DFT results

Task: estimate the PET-MAD-S 1.6 (machine-learned potential) result for MoPd7 (I4/mmm, tetragonal) (-1.5% equibiaxial strain in (100)).
Answer: E_strain 4.697 meV/atom and direction-averaged in-plane stress σip (positive for tension) -3.491 GPa

Task: estimate the HSE06 result for TaW6Ti (P4/mmm, tetragonal).
Answer: softest optical mode frequency at q = 0 (negative if unstable) 128.5 cm-1

Task: estimate the r²SCAN result for CaScRh4 (F-43m, cubic).
Answer: optical reflectivity R at 450 nm 69 %, optical reflectivity R at 550 nm 66 %, optical reflectivity R at 633 nm 71 % and optical reflectivity R at 650 nm 71 %

Q: What does r2SCAN+rVV10 give for P6/mmm HfB2(10-11) on Fm-3m Au(100), fit 2?
A: The W_sep is 3.09 J/m², the shortest nearest-neighbour distance across the interface is 2.15 angstrom and the Φ(HfB2) − Φ(Au) is -0.780 eV.

Q: What does r²SCAN give for Sc4NbRh5 (P4/mmm, tetragonal)?
A: The ρλ along the worst axis is 15.2 ×10⁻¹⁶ Ω m².

Q: What does r2SCAN+rVV10 give for Nb3Se4S2 (P3m1, trigonal)?
A: The free-carrier plasma frequency is 1.46 eV, the root-mean-square Fermi velocity is 2.10 ×10⁵ m/s, the resistivity–mean free path product (ρλ) is 59.2 ×10⁻¹⁶ Ω m², the minimum unscreened plasma frequency is 0.98 eV, the ωp,max is 1.65 eV and the product of resistivity and electron mean free path along the most favourable axis is 46.5 ×10⁻¹⁶ Ω m².

Task: estimate the r2SCAN+rVV10 result for ZnAlSbTe (R3m).
Answer: electron DOS effective mass 0.16 m₀, Nc at 300 K 1.5e+18 cm⁻³, energy of the next conduction band above the lowest one 0.52 eV, effective mass of holes 0.40 m₀, m*_DOS,h 0.99 m₀ and 300 K effective density of valence-band states NV 2.5e+19 cm⁻³

Task: estimate the first-order quasi-harmonic phonons in HSE06 (with r2SCAN's k-mesh correction) result for beta-Y2Si2O7 (C2/m, monoclinic).
Answer: mean atomic volume at 300 K from the HSE06 hybrid functional with lattice vibrations included 13.09 Å³/atom and absolute ratio of negative- to positive-Grüneisen mode contributions to thermal expansion at 300 K (HSE06) 36 %
Measurements on it find a volume of 12.92 Å³/atom (280 K, diffraction).

Q: What does r²SCAN give for TiV2Cr (P4/mmm)?
A: The volume is 14.2 Å³/atom.

Q: What does r2SCAN+U give for LiPuO2(PO4) (P-1, triclinic)?
A: The E_hull is 17 meV/atom and the ρ is 5.29 g/cm³.

Task: estimate the r²SCAN result for K6CdO4 (P6_3mc, hexagonal).
Answer: mh* along c 17 m₀

Q: What does r²SCAN give for SrAgF4 (C2/m, monoclinic)?
A: The C44 is 29.1 GPa, the C55 is 29.1 GPa, the C66 is 20.9 GPa, the C15 is 14.1 GPa, the C25 is -2.2 GPa and the C35 is 16.3 GPa.

Q: What does r²SCAN give for Li2BeH4 (P2_1/c, monoclinic)?
A: The bulk/shear modulus ratio is 1.60, the P-wave velocity VP is 8.37 km/s, the S-wave velocity VS is 4.89 km/s, the average sound speed v_avg is 5.42 km/s, the Debye temperature θD is 795 K and the minimum lattice contribution to the thermal conductivity is 2.4 W m⁻¹ K⁻¹.

Q: What does r2SCAN+U and HSE06 give for MgMnF4 (P2_1/c, monoclinic)?
A: The εs is 6.5.

Q: What does r2SCAN+rVV10 give for Cd4TeSe3 (Pmm2, orthorhombic)?
A: The electron DOS effective mass is 0.093 m₀, the Nc at 300 K is 7.1e+17 cm⁻³, the energy of the next conduction band above the lowest one is 2.05 eV, the effective mass of holes is 0.50 m₀, the m*_DOS,h is 1.3 m₀ and the 300 K effective density of valence-band states NV is 3.9e+19 cm⁻³.

Task: estimate the r²SCAN result for Sc2RhCu (Pmma, orthorhombic).
Answer: mean Bader charge on scandium atoms 1.54 e, mean Bader charge on rhodium atoms -1.75 e and mean Bader charge on copper atoms -1.33 e